Simulation summary

Task: estimate the r2SCAN+rVV10 result for tetragonal AgGaCl₅ (I4̄).
Answer: lowest plasma energy ħω_p over all polarisations 0.20 eV, total solar absorptance of a smooth, flat surface 73 %, plasmonic figure of merit −ε′/ε″ at 633 nm 0.00, reflectance R at λ = 633 nm 31 % and reflectance contrast between polarisations at 633 nm 57 points

Task: estimate the HSE06 result for orthorhombic Ba(OCN)I (Pnma).
Answer: theoretical lowest direct bandgap 5.64 eV and theoretical SOC-corrected band gap 5.33 eV

Q: What does r2SCAN+U give for monoclinic RaLaCo₂O₅ (C2/m)?
A: The density ρ is 7.39 g cm⁻³ and the formation energy with respect to competing phases is -7 meV per atom.

Q: What does RPBE give for blue gold (AuIn₂)?
A: The frequency of the lowest Γ-point optical mode (negative values denote imaginary frequencies) is 98.35 cm^-1.

Task: estimate the PBEsol result for hexagonal NbTa₂CN₂ (P6̄m2).
Answer: incompressibility 334 GPa

Task: estimate the r²SCAN result for filled Re3B-type V₃PN.
Answer: incompressibility 248 GPa

Q: What does PBE give for zinc monoselenide (remark: without LO-TO splitting)?
A: The top zone-centre optical mode is 195 cm^-1.
Experimentally, it has a highest zone-centre phonon of 205 cm⁻¹ (zinc blende, powder, 300 K, Raman scattering).

Task: estimate the PBE result for tetragonal YHf₄OsAu₄ (P4/m).
Answer: E_f -0.56 eV atom⁻¹

Q: What does PBEsol give for Rh3BeH (P4/mmm)?
A: The V/N is 10.1 Å³ per atom.

Q: What does optB88-vdW give for rhombohedral AlBP₂ (R3m) (+1.6% strain applied along the [0001] axis)?
A: The frequency of the lowest Γ-point optical mode (negative values denote imaginary frequencies) is 141.8 cm^-1.

Q: What does HSE06+D3 give for (C2H10N2)(Br2)Br2 (C2/c)?
A: The E_f is -0.40 eV atom⁻¹.

Task: estimate the r²SCAN result for tetragonal Ba₂TmTaO₆ (I4/m).
Answer: V/N 14.8 Å³ per atom

Task: estimate the PBEsol result for tetragonal Ga₂AlP₂N (I4̄m2).
Answer: directional harmonic mean hole mass ⟨1/m_h*⟩⁻¹ 0.259 mₑ, shear modulus (VRH average) 56.31 GPa, Hill-averaged Young's modulus 143.3 GPa, C11 195.3 GPa and C12 42.56 GPa

Q: What does r2SCAN+rVV10 give for trigonal NaU₂Cl₆ (P3̄)?
A: The density ρ is 5.53 g cm⁻³, the formation energy with respect to competing phases is 97 meV per atom, the atomisation energy per atom is 4.46 eV atom⁻¹ and the electronic DOS g(E_F) is 0.87 per eV per atom.

Task: estimate the G0W0 from r2SCAN (with r2SCAN's spin-orbit coupling added) result for rhombohedral Bi₂ScInO₆ (R3).
Answer: theoretical G0W0+SOC direct band gap 4.29 eV and theoretical direct QP gap minus fundamental QP gap (G_0W_0, SOC included) 0.26 eV

Task: estimate the optB86b-vdW result for trigonal Pd₃W₄S₁₄ (P312).
Answer: density ρ 6.10 g cm⁻³ and formation energy with respect to competing phases 56 meV per atom

Task: estimate the PBE result for trigonal K₆AsI₃ (P3̄1c).
Answer: theoretical bandgap 0.40 eV

Task: estimate the r²SCAN result for hexagonal TiRuGe (P6̄2m).
Answer: density ρ 8.22 g cm⁻³, formation energy with respect to competing phases 56 meV per atom, atomisation energy per atom 5.63 eV atom⁻¹ and electronic DOS g(E_F) 0.60 per eV per atom

Q: What does PBE give for InAlO3 (P63/mmc) (on the lattice of InGaO3)?
A: The theoretical minimum direct band gap is 2.253 eV.

Task: estimate the PBEsol result for beta-AlNi (remark: doubtful: the average over energy may be far from the value at the Fermi level itself, and can even change the other way).
Answer: density of states N(E) averaged over approximately E_F ± 0.4 eV 0.423 states/eV per atom

Task: estimate the r2SCAN+rVV10 result for BiHgI5 (P4/n).
Answer: highest hole effective mass in any crystal direction 2.56 mₑ, energy separation between the highest and second-highest valence bands at the VBM k-point 0.15 eV, minimum energy separation to the next conduction band for states near the CBM 0.24 eV and minimum energy spacing between the highest and second-highest valence bands near the band edge 0.01 eV

Task: estimate the HSE06 result for rhombohedral CaIn₂Se₄ (R3̄m).
Answer: theoretical lowest direct bandgap 2.02 eV

Q: What does PET-MAD-S 1.6+D3(BJ) (machine-learned potential) give for trigonal ordered InSe₀.₇₅S₀.₂₅ (P3m1)?
A: The frequency of the lowest Γ-point optical mode (negative values denote imaginary frequencies) is 19.44 cm^-1.

Q: What does PBE0 give for orthorhombic NaLa(CO₃)₂ (Pmc2₁)?
A: The E_f is -2.23 eV atom⁻¹.